Within r²SCAN, tetragonal KNbSi₂O₇ [P4bm, no. 100] (remark: without LO-TO splitting) is found to have a highest Γ-point phonon frequency of 1221 cm-1. Within r²SCAN, trigonal Nb₃CrAl₂Ge₂ [P3m1, no. 156] (remark: not the ground state) is found to have a magnetic moment of 0.5 μB/atom. tetragonal HfZr₂TiCu₂ [P4mm, no. 99] was studied in r²SCAN, where its worst-axis resistivity scaling figure of merit ρ0 × λ equals 29.4 ×10⁻¹⁶ Ω m². orthorhombic BaLaGa₃O₇ [Cmm2, no. 35] was studied in r²SCAN, where its Ga 4s PDOS per atom integrated over occupied states equals 0.5, its band center ε_4s − E_VBM of occupied Ga states equals -4.87 eV, its Ga 4p PDOS per atom integrated over occupied states equals 0.8, its band center ε_4p − E_VBM of occupied Ga states equals -2.74 eV, its O 2p PDOS per atom integrated over occupied states equals 5.0 and its band center ε_2p − E_VBM of occupied O states equals -1.56 eV. Within r2SCAN, corrected for spin-orbit coupling, orthorhombic Cs₃Cu₂I₅ [Pnma, no. 62] is found to have a heat of formation of -1.2 eV atom⁻¹. Within r2SCAN with HSE06 band edges, the point defect Vac_{Ge} in BGO (bismuth germanate) (Δμ at the growth limit of lowest defect ΔHf) is found to have an energy of formation for net charge +3 with the electron chemical potential at the VBM of 0.73 eV, an energy of formation for net charge +2 with the electron chemical potential at the VBM of 2.14 eV, an energy of formation for net charge +1 with the electron chemical potential at the VBM of 3.50 eV, an energy of formation for net charge 0 with the electron chemical potential at the VBM of 5.02 eV and an energy of formation for net charge -1 with the electron chemical potential at the VBM of 6.67 eV. Within a photodiode's simulation (drift-diffusion, with HSE06's gap and AMSET on r2SCAN's bands), ThRu2P2 [Pnma] is found to have a photodiode f_3dB of 2.47 GHz, a bandwidth-efficiency product of 2.47 GHz, a photodiode saturation current density of 520.7 A/cm² and a quantum efficiency at a wavelength of 670 nm of 100 %. Within r²SCAN, orthorhombic Hf₂NbN₃ [Immm, no. 71] (remark: without LO-TO splitting) is found to have a highest Γ-point phonon frequency of 545 cm-1. Within SCAN+rVV10, L12 Fe₃Ge (-2% axial strain in the [001] direction) is found to have a density of states within about 0.2 eV of the Fermi energy of 0.438 states/eV per atom, a ⟨vF⟩ of 4.882 10⁵ m/s, a spin polarization near EF of 10.85 %, a highest spin magnetic moment among all atomic sites of 2.623 Bohr magnetons, a strain energy per atom of 2.173 meV atom⁻¹ and a σ (uniaxial, tension positive) of -2.974 GPa. When unstrained Fe3Ge (Pm-3m) is measured, the ordered moment is 2.2 μB (for Fe, by magnetisation measurements). Within HSE06, monoclinic Rb₂ScPuS₄ [P2/m, no. 10] is found to have a calculated Eg^dir of 2.24 eV. Within r2SCAN+U, orthorhombic SrMn₃(PO₄)₃ [Imma, no. 74] (temp. 600 K) is found to have an ω at 50% κph accumulation of 60 cm-1 and an ω at 90% κph accumulation of 343 cm-1. Within r²SCAN, hexagonal MnFe₆Ge₆ [P6/mmm, no. 191] (remark: metallic, and in good metals electrons carry most of the heat) is found to have a ratio of bulk modulus to shear modulus of 1.73, a longitudinal acoustic velocity of 5.35 km/s, a transverse wave speed cT of 3.06 km/s, an average elastic wave velocity vm of 3.40 km/s, a θD of 424 K and a glass limit of κ_lat of 1.1 W/m-K. Within r²SCAN, Nb3S2 [I4/mmm] is found to have a magnetic moment of 0.0 μB/atom. Within BEEF-vdW, rutile GeO2 [P42/mnm] is found to have a calculated bandgap energy of 1.2 eV. In experiments on it, the band gap is 4.68 eV (rutile). Within PBEsol, tetragonal ScIrSi₃ [I4mm, no. 107] (remark: without LO-TO splitting) is found to have a highest Γ-point phonon frequency of 460 cm-1. Within r2SCAN+U, Ba4Y2Cu5PdO14 [Fmmm] is found to have a magnetic moment of 0.0 μB/atom. The point defect Liᵢ in triclinic Li₂W₂O₇ (lithium ditungstate) [P1̄, no. 2] (Δμ at the growth limit of lowest defect ΔHf) was studied in r2SCAN with HSE06 band edges, where its energy of formation for net charge +1 with the electron chemical potential at the VBM equals -2.97 eV and its energy of formation for net charge 0 with the electron chemical potential at the VBM equals 1.12 eV. Within r²SCAN, orthorhombic CaO₂ (calcium peroxide) [Cmcm, no. 63] is found to have an average volume per atom of 14 Å^3/atom. Within HSE06, monoclinic CsSi(P₂O₇)F [P2₁, no. 4] is found to have a calculated Eg^dir of 7.27 eV and a calculated band gap with SOC of 7.27 eV. Within LDA, cubic CaSnS₂ [Fd3̄m, no. 227] is found to have a calculated bandgap energy of 1.6 eV. Within r2SCAN+rVV10, tetragonal PbTiO₃(100) covered by FeAl₃Si₂(110) (remark: this method failed a lab check: work of separation) is found to have a work of separation (WoS) of 1.72 J/m². Ca5Zn3 [P4/mmm] was studied in r²SCAN, where its density of states at the Fermi energy equals 0.79 per eV per atom. Within r²SCAN, cubic Y₄PtIn [F4̄3m, no. 216] is found to have a G-modulus of 29 GPa and an E-modulus of 76 GPa. Y3AuAl3Sn2 [P-62m] was studied in r²SCAN, where its interband imaginary permittivity ε″ at 0.5 eV equals 37, its interband imaginary permittivity ε″ at 0.75 eV equals 15, its interband imaginary permittivity ε″ at 1 eV equals 20, its interband imaginary permittivity ε″ at 1.25 eV equals 33, its interband imaginary permittivity ε″ at 1.5 eV equals 31 and its interband imaginary permittivity ε″ at 2 eV equals 22. Within r²SCAN, a (010) film of PdNi2P (about 8 Å thick (on the ordered crystal's own axes), with Li for the outermost Pd) is found to have a work function φ of 3.5 eV. demicheleite-(I) (BiSI) [Pnma] was studied in r2SCAN+D3(BJ), where its average volume per atom equals 31 Å^3/atom. In the lab, it shows a volume of 29.62 Å³/atom (diffraction). Within HSE06, Np2ZrS6 [C2/m] is found to have a calculated bandgap energy of 1.8 eV. Within r²SCAN, monoclinic Rb₂NpF₇ [C2/c, no. 15] is found to have an energy above the hull (EAH) of 0.0 meV atom⁻¹, an atomisation energy per atom of 4.67 eV atom⁻¹, a crystallographic density Dx of 5.53 g/cm³ and a formation energy with SOC of -3.481 eV atom⁻¹. cubic V₆CoNi [Pm3̄, no. 200] was studied in r²SCAN, where its mean Bader charge on vanadium atoms equals 0.52 e, its mean Bader charge on cobalt atoms equals -1.62 e and its mean Bader charge on nickel atoms equals -1.53 e. triclinic InCrSbF₆ [P1, no. 1] was studied in r2SCAN+U+rVV10, where its absolute value of eQV_zz/h at the chromium nucleus equals 4.20 MHz, its highest nuclear quadrupole resonance frequency of chromium equals 2.28 MHz, its EFG Vzz (Sb) equals -31.5 ×10²¹ V/m², its quadrupole asymmetry parameter for antimony equals 0.28, its absolute value of eQV_zz/h at the antimony nucleus equals 414 MHz and its highest nuclear quadrupole resonance frequency of antimony equals 122 MHz. P63/mmc BN(0001) on P21/m TiS3(001) was studied in r2SCAN+rVV10, where its work of separation (WoS) equals 0.34 J/m², its minimum distance across the interface d_min equals 3.37 Å and its interfacial dipole shift equals -0.11 eV. Within r2SCAN+rVV10, GaSb(111)B covered by Al(111), fit 4 is found to have a minimum distance across the interface d_min of 2.47 Å and an interfacial dipole shift of -0.495 eV.